DFT results

Formula, Symmetry, measured, Functional, Result
K2Hg3Ge2S8, C2, -, r2SCAN+rVV10, "hole mass 18° off [10−1] 0.62 m0; m*_h,b 0.97 m0; hole mass 18° off [101] 1.2 m0"
cryolite-type Na3VF6, -, -, r2SCAN+U, effective mass of holes at 22° to the bc-plane normal 41 m0
ordered NaI0.2Cl0.8, "I4/m, tetragonal", -, r2SCAN+rVV10, effective hole mass parallel to the ab plane 5.0 m0; m_h* along c 8.8 m0
NaBaNiH3, "P6_3/mmc, hexagonal", -, r2SCAN, effective hole mass parallel to the ab plane 2.5 m0; m_h* along c 2.2 m0
Cs5OBrCl2, "Immm, orthorhombic", -, r2SCAN+rVV10, hole effective mass along the a axis 0.32 m0
MnTiGeO6, "P4_2nm, tetragonal", -, r2SCAN+U, effective hole mass parallel to the ab plane 1.5 m0; m_h* along c 2.2 m0
BaCoCm2O5, "Immm, orthorhombic", -, r2SCAN+U, "hole effective mass along the a axis 3.5 m0; m_h* along c 8.4 m0; m*_h,b 23 m0"
C4H12Cl4FeN, "Pma2, orthorhombic", -, r2SCAN+rVV10, m_h* along c 1.7 m0
Na7PaS6, R3, -, r2SCAN, effective hole mass parallel to the ab plane 9.5 m0; m_h* along c 7.7 m0
BaAl2Se4, "I422, tetragonal", -, r2SCAN+rVV10, effective hole mass parallel to the ab plane 1.6 m0; m_h* along c 1.4 m0
GaTe, "R3m, rhombohedral", "GaTe (C2/m): hole mass 0.6 m_e (single crystal, density-of-states mass from a fit to Hall data)", r2SCAN+rVV10, effective hole mass parallel to the ab plane 0.89 m0; m_h* along c 0.12 m0
LiCaBiCl6, P-31c, -, r2SCAN+rVV10, effective hole mass parallel to the ab plane 7.0 m0; m_h* along c 10 m0
FrNaFe2Cl8, C2/m, -, r2SCAN+U+rVV10, "effective mass of holes at 9° to the bc-plane normal 2.4 m0; m*_h,b 5.5 m0; effective mass of holes at 9° to the c-axis 11 m0"
Rb2KNi2F7, I4/mmm, -, r2SCAN+U, effective hole mass parallel to the ab plane 27 m0
RbIBr, "I4/mmm, tetragonal", -, r2SCAN+rVV10, effective hole mass parallel to the ab plane 1.6 m0; m_h* along c 7.4 m0
KSbTe2S6, "R3, rhombohedral", -, r2SCAN+rVV10, effective hole mass parallel to the ab plane 1.1 m0; m_h* along c 2.0 m0
CsTlAs, "C2/m, monoclinic", -, r2SCAN+rVV10, "effective mass of holes at 11° to the c-axis 0.22 m0; m*_h,b 0.66 m0; effective mass of holes at 11° to the bc-plane normal 4.2 m0"
MnHfF6, C2/m, -, r2SCAN+U+rVV10, hole effective mass along [10−1] 0.90 m0; hole effective mass along [101] 3.7 m0
K3Ce2ScS6, "C2/m, monoclinic", -, r2SCAN+rVV10, "m*_h,b 30 m0; hole effective mass along the a axis 31 m0"
Nd2NCl2F, "Ibam, orthorhombic", -, r2SCAN, "m_h* along c 0.64 m0; hole effective mass along the a axis 9.5 m0; m*_h,b 48 m0"
PbSnV2O8, "C2/m, monoclinic", -, r2SCAN, "effective mass of holes at 2° to the c-axis 0.66 m0; effective mass of holes at 2° to the bc-plane normal 12 m0; m*_h,b 44 m0"
La2Be2O5, "C2/c, monoclinic", -, r2SCAN, "hole mass 5° off [101] 0.78 m0; hole mass 4° off [10−1] 2.2 m0; m*_h,b 10 m0"
C6H12MgO14P2, P-1, -, r2SCAN+rVV10, effective mass of holes at 4° to the b-axis 5.2 m0; effective mass of holes at 4° to the bc-plane normal 9.9 m0
Ni2Mn3Cr(PO4)6, "P1, triclinic", -, r2SCAN+U, hole mass 6° off [1−1−1] 1.5 m0; hole mass 6° off [1−11] 4.4 m0; hole mass 2° off [11−1] 31 m0